AM05 run on TiNiGe half-Heusler, at a pressure of 3 GPa finished: mean atomic volume = 14.3 A^3/atom
r2SCAN+rVV10 run on AgAl2Cl7 (P2/c) finished: mean atomic volume = 25.3 A^3/atom
r2SCAN+rVV10 run on Ba3PbS4 (Pmmm) finished: mean atomic volume = 31.0 A^3/atom
hybrid DFT (HSE06) run on Li2GeF6 (Fm-3m) finished: mean atomic volume = 12.0 A^3/atom; vs experiment: Li2GeF6 (P321): volume 10.48 Å³/atom (diffraction)
DFT-PBE run on L12 Zr3Al, at a pressure of 8 GPa finished: mean atomic volume = 19.6 A^3/atom; vs experiment: Zr3Al (Pm-3m) at ambient pressure: volume 21.18 Å³/atom (diffraction)
DFT (r2SCAN) run on Lu2AgAuO4 (P2/m) finished: mean atomic volume = 15.6 A^3/atom
AM05 run on TiTaNb2 (P4mm) finished: mean atomic volume = 17.3 A^3/atom
DFT (r2SCAN) run on tetragonal lanthanum dicarbide (I4/mmm), at a pressure of 12 GPa finished: mean atomic volume = 15.5 A^3/atom; vs experiment: LaC2 (I4/mmm) at ambient pressure: volume 16.95 Å³/atom (diffraction)
DFT-PBEsol run on HfNb3B8 (P6/mmm) finished: mean atomic volume = 9.2 A^3/atom
hybrid DFT (HSE06) run on orthorhombic Y2TiO5 (Pnma) finished: mean atomic volume = 13.3 A^3/atom
DFT (r2SCAN) run on Pb2YSbO6 (Fm-3m) finished: mean atomic volume = 14.5 A^3/atom; vs experiment: Pb2YSbO6 (C2/c): volume 14.33 Å³/atom (300 K, diffraction)
DFT (r2SCAN) run on Sr2Ir3Pt (R-3m) finished: mean atomic volume = 19.2 A^3/atom
optB86b-vdW run on Si4HBr (P2/m) finished: mean atomic volume = 21.9 A^3/atom
r2SCAN+rVV10 run on TlCuF3 (I4/mcm) finished: mean atomic volume = 14.0 A^3/atom
DFT-PBE run on V7Pt (I4/mmm) finished: mean atomic volume = 13.6 A^3/atom
r2SCAN+rVV10 run on CaLa2GeBr4 (P-3m1) finished: mean atomic volume = 33.1 A^3/atom